DFT results

tetragonal Ba2ScRuO6 (P4/mmm) by r2SCAN -> max. atomic moment 1.37 μB, saturation magnetization 0.00 T, absolute DOS spin polarization at E_F 0.0 %, magnetic energy difference ΔE = E_other − E_FM (lowest-energy other order) -69 meV per magnetic atom; vs expt.: Ba2ScRuO6 (Fm-3m): ordered moment 2.04 μB (for Ru, 3 K, neutron powder diffraction)
bcc Na, +3.38% shear strain between [110] and [001] by PBEsol -> near-Fermi-level density of states (DOS, window half-width ≈ 0.2 eV) 0.460 states/eV per atom, Fermi velocity averaged over the Fermi surface 10.69 10⁵ m/s, ħω_p (directional average) 6.040 eV, ρ_0λ averaged over transport directions 13.93 10⁻¹⁶ Ω m², elastic strain energy 0.353 meV/atom, shear stress σ_s 0.143 GPa; vs expt.: unstrained Na (Im-3m): plasma energy 5.91 eV (from optical plasma edge, core polarisation neglected)
rhombohedral Mg3Al2C2 (R-3m) by r2SCAN -> ρ 2.35 g/cm^3, E_coh 3.98 eV atom⁻¹, density of states at the Fermi energy 0.154 per eV per atom
wurtzite AlN (P63mc), -1.5% uniaxial strain along [1-100] by PBEsol -> V/N 10.4 A^3/atom; vs expt.: unstrained AlN (P63mc): volume 10.43 Å³/atom (diffraction)
monoclinic NiMn(TeO3)2 (P2_1/c) by r2SCAN+U -> maximum altermagnetic spin splitting 0.18 eV, average altermagnetic (AM) splitting of opposite-spin bands 0.045 eV, energy of the lowest non-altermagnetic order relative to the lowest altermagnetic order 3.7 meV per magnetic atom
trigonal Sr2Ni5Si3 (P-3m1) by r2SCAN+rVV10 -> formation energy -0.52 eV atom⁻¹
tetragonal B2AsN (P-4m2) by r2SCAN -> V/N 9.6 A^3/atom
trigonal AgScP2S6 (P-31c) by r2SCAN+rVV10 -> magnetization M 0.00 Bohr magnetons per atom